Computed values

3R-AlCuO2, +2% uniaxial strain parallel to [0001]
functional: r²SCAN
remark: doubtful: two programs disagree under PBEsol
directionally averaged hole effective mass (harmonic mean): 1.944 m_0
experiment: unstrained AlCuO2 (delafossite 3R, R-3m): hole mass 0.6 m_e (single crystal, in the basal plane, 300 K, ARPES)

BBa2IN2 [R-3m]
functional: DFT-LDA
remark: doubtful
directionally averaged hole effective mass (harmonic mean): 1.652 m_0

MgO5Sr4 [I4/mmm]
functional: TPSS
directionally averaged hole effective mass (harmonic mean): 0.997 m_0

Bi3CdCsMg3 [Pmm2]
functional: r²SCAN+D3(BJ)
directionally averaged hole effective mass (harmonic mean): 0.375 m_0

Ba2CaMg6Sb6 [P-31m]
functional: GGA-PBEsol
directionally averaged hole effective mass (harmonic mean): 0.221 m_0
isotropic shear modulus μ (Hill approximation): 25.81 GPa
E_Hill: 63.76 GPa
frequency of the highest optical mode at Γ in the computed cell: 247.3 1/cm
mixing energy relative to CaMg2Sb2 and BaMg2Sb2 in the P-3m1 structure: 13.16 meV atom⁻¹
Poisson's ratio νH in the Hill approximation: 0.235

Li5OP [P4/mmm]
functional: SCAN
directionally averaged hole effective mass (harmonic mean): 0.400 m_0

C6H8O4 [P1]
functional: r²SCAN+D3(BJ)
remark: doubtful
directionally averaged hole effective mass (harmonic mean): 4.960 m_0

Hg2Be3Se3Te2 [Cm], +1% uniaxial strain along [010]
functional: r²SCAN
directionally averaged hole effective mass (harmonic mean): 0.414 m_0
ΔE vs. the undeformed cell: 0.513 meV atom⁻¹
tension-positive uniaxial stress: 0.706 GPa

MgP2 [Pna2_1]
functional: GGA-PBEsol
directionally averaged hole effective mass (harmonic mean): 0.789 m_0
isotropic shear modulus μ (Hill approximation): 21.39 GPa
E_Hill: 56.94 GPa
Poisson's ratio νH in the Hill approximation: 0.331
longitudinal sound velocity vl (polycrystalline): 6.371 km s⁻¹

C8H12O4 [P-1]
functional: BEEF-vdW
remark: doubtful
directionally averaged hole effective mass (harmonic mean): 3.279 m_0

CuF4Mg [P2_1/c]
functional: HSE
directionally averaged hole effective mass (harmonic mean): 3.951 m_0
largest on-site spin moment: 0.846 Bohr magnetons

AgK5O2Po [P4/mmm]
functional: GGA-PBEsol
directionally averaged hole effective mass (harmonic mean): 1.457 m_0
isotropic shear modulus μ (Hill approximation): 10.79 GPa
E_Hill: 27.98 GPa
C11: 41.47 GPa
C12: 8.91 GPa

BeCd2Te8Zn5 [R3m]
functional: GGA-PBEsol
directionally averaged hole effective mass (harmonic mean): 0.246 m_0
isotropic shear modulus μ (Hill approximation): 21.37 GPa
E_Hill: 55.86 GPa
C11: 78.90 GPa
C12: 32.41 GPa

Mg6SSe4Te [Cm]
functional: r²SCAN
directionally averaged hole effective mass (harmonic mean): 0.602 m_0

AgAsTe2Y2 [I-4m2]
functional: mBEEF
directionally averaged hole effective mass (harmonic mean): 0.715 m_0

Ca2Au2SeTeF2 [P4mm]
functional: r²SCAN
directionally averaged hole effective mass (harmonic mean): 0.807 m_0